Crystal & Space group & System & Functional & Remark & Result & experimental value \\
\hline
PaKF₆ & P3̄1c & - & HSE06 & - & theoretical band gap 7.02 eV & - \\
SiO2: α-quartz with 2 B and 3 O added, in charge state −2, structure c95ce1 & - & - & PBEsol & - & energy from the start -0.70 eV & - \\
LiGe2N3 & Cmc21 & - & HSE06 & - & theoretical least direct gap 4.41 eV & band gap = 3.9 eV (powder, diffuse reflectance) \\
AuPt₄ScGe & P4/mmm & no spin & r²SCAN & - & density 15.82 g/cm³; cohesive energy 5.64 eV/atom; states at Fermi level 0.22 per eV per atom & - \\
AlCo₂Si₂ & P3̄m1 & - & PBE & - & net moment 0.00 μB/atom & - \\
3R-InAgO₂ & - & +3.6% biaxial strain in the (0001) plane & PBEsol & - & theoretical band gap 0.21 eV & unstrained InAgO2 (R-3m): optical gap = 1.9 eV (optical onset) \\
SrAl4 & I4/mmm & on the lattice of SrGa4 & MACE-MPA-0 (machine-learned potential) & without LO-TO splitting & top optical phonon 368 cm-1 & - \\
CrScB₃ & Cmcm & - & r²SCAN & - & density 4.44 g/cm³; energy above competing phases 74 meV/atom; cohesive energy 5.86 eV/atom; states at Fermi level 0.27 per eV per atom & - \\
Ru₂SrP₂ & I4/mmm & - & LDA (VWN) & - & density of states within about 0.2 eV of the Fermi level 0.326 states/eV per atom & - \\
Al₂CuIr & P4/mmm & - & r²SCAN & - & lowest optical phonon at the zone centre (negative if imaginary) 123.6 cm⁻¹; resistivity from phonons at 300 K (in the basal plane) 11.28 μΩ cm; resistivity from phonons at 300 K (along c) 9.434 μΩ cm; electrons' mean free path at 300 K 18.97 nm & - \\
GaSr₃N₃ & P6₃/m & - & r2SCAN+rVV10 & - & mean electron mass 0.24 m_e & - \\
Ra3Pd8 & P-4m2 & - & r²SCAN & - & energy above competing phases 51 meV/atom & - \\
SnPb₂TeSe₂ & P3̄m1 & - & r2SCAN+rVV10 & - & volume 29.9 Å³/atom & - \\
Pt & Fm3̄m & - & PBE+SOC & doubtful & density of states within about 0.4 eV of the Fermi level 1.381 states/eV per atom & - \\
Si-II & - & - & GFN1-xTB (tight binding) & - & volume 16.8 Å³/atom & Si (Fd-3m): volume = 20.02 Å³/atom (300 K, diffraction) \\
CrScC₂ & P6₃/mmc & - & r²SCAN & - & volume 10.4 Å³/atom & - \\